CuAu-I ordered InGaAs2 [P-4m2], As on Ga's site | r2SCAN+rVV10 with HSE06 band edges | zero phonon line (hole capture at charge 0) 0.46 eV | relaxation energy (hole capture at charge 0) 0.12 eV | mean phonon energy (hole capture at charge 0) 20 meV | lower bound on the Huang Rhys factor (hole capture at charge 0) 6.0 | classical barrier to nonradiative capture (hole capture at charge 0) 0.24 eV | emission peak if radiative (hole capture at charge 0) 0.34 eV
C2H10K4N2OPbSe4 [P-1] | r2SCAN+rVV10 | energy above hull 41 meV/atom | cohesive energy 3.53 eV/atom | density 3.13 g/cm³ | formation energy with spin-orbit coupling -0.655 eV/atom
Hg2BeTe3 [Cmc21, No. 36], Te vacancy defect, Wyckoff site 8b, x = 0.15, y = 0.19, z = 0.39, growth conditions minimizing the defect formation energy | r2SCAN+rVV10 with HSE06 band edges | formation energy with Fermi level in mid gap 1.22 eV
orthorhombic tungstic oxide [Pbcn, No. 60], -3% biaxial strain parallel to (001) | GGA-PBEsol | volume 13.3 Å³ per atom; vs measured: unstrained WO3 (P21/c): volume 13.24 Å³/atom (diffraction)
skutterudite ThOs4As12 | r2SCAN shifted to the HSE06 gap | refractive index at long wavelengths 4.43 | electronic permittivity 19.6 | refractive index at 589 nm 4.87 | onset of direct absorption at 1 per μm 1.14 eV | theoretical onset above band gap 0.43 eV | onset of direct absorption at 10 per μm 1.67 eV
RbKFe2I8 [C2/m, No. 12] | r2SCAN+U+rVV10 | Curie Weiss temperature -95 K
NaCaGeBr5 [C2/c, No. 15] | r2SCAN + spin-orbit coupling | valence spin splitting 0.00 meV | valence spin splitting coefficient α 0.00 eV Å | conduction spin splitting 0.00 meV | conduction spin splitting coefficient α 0.00 eV Å
V6CrMn [Amm2, No. 38], (011) surface plane, terminated by 2 V over VMn and, on the other side, terminated by 2 V over VCr | r²SCAN | mean surface energy 2.86 J/m² | mean tensile surface stress averaged over directions 0.4 N/m